Computed values

[SevenNet-l3i5 (machine-learned potential)] NiPd₂Si₄ [R-3m] (remark: without LO-TO splitting): top zone-centre optical mode = 371 cm^-1
[r2SCAN+U] Mg2Mn3O8 [C2/m] (remark: without LO-TO splitting): top zone-centre optical mode = 706 cm^-1
[PET-MAD-S 1.6 (machine-learned potential)] RuPdSrGe₂ [I-4m2] (remark: without LO-TO splitting): top zone-centre optical mode = 250 cm^-1
[DFT-r2SCAN] lanthanum oxynitrate (LaO(NO₃)) [Pmmn] (remark: has imaginary modes; without LO-TO splitting): top zone-centre optical mode = 1518 cm^-1
[r2SCAN+D3(BJ)] Sb₄Se₃ [R-3m] (remark: without LO-TO splitting): top zone-centre optical mode = 201 cm^-1
[r2SCAN+rVV10] beta-PbO [Pbcm], +0.5% biaxial strain in the (100) plane (remark: without LO-TO splitting): top zone-centre optical mode = 444 cm^-1
[PET-MAD-S 1.6 (machine-learned potential)] Ge₂BiSbTe₅ [P1] (remark: without LO-TO splitting): top zone-centre optical mode = 175 cm^-1
[DFT-PBEsol] titania (TiO₂) [I4/mmm] (remark: without LO-TO splitting): top zone-centre optical mode = 992 cm^-1; vs experimental value: TiO2 (rutile, P42/mnm): highest zone-centre phonon 826 cm⁻¹ (B2g, highest Raman-active mode)
[HSEsol] zinc-blende indium(III) phosphide, under +3.6% shear between [001] and [110] (remark: without LO-TO splitting): top zone-centre optical mode = 312 cm^-1; vs experimental value: unstrained InP (zinc blende, F-43m): highest zone-centre phonon 302 cm⁻¹ (confocal micro-Raman)
[DFT-PBEsol] AgZr₂Sc₂ [I4/mmm] (remark: without LO-TO splitting): top zone-centre optical mode = 186 cm^-1
[DFT-r2SCAN] Ga₂Zn₃Se₆ [R3] (remark: without LO-TO splitting): top zone-centre optical mode = 249 cm^-1
[r2SCAN+D3(BJ)-ATM] ScAsO3 [R3m] (remark: without LO-TO splitting): top zone-centre optical mode = 755 cm^-1
[DFT-r2SCAN] Hf₃B₄ [Immm] (remark: without LO-TO splitting): top zone-centre optical mode = 732 cm^-1
[PBE0] CaSi4(CN2)3N4 [P2] (remark: without LO-TO splitting): top zone-centre optical mode = 2473 cm^-1
[DFT-r2SCAN] Bi2TiO5 [C2/c] (remark: without LO-TO splitting): top zone-centre optical mode = 791 cm^-1
[DFT-PBEsol] CaMg2Bi2 [P-3m1], +0.75% biaxial strain in the (0001) plane (remark: without LO-TO splitting): top zone-centre optical mode = 231 cm^-1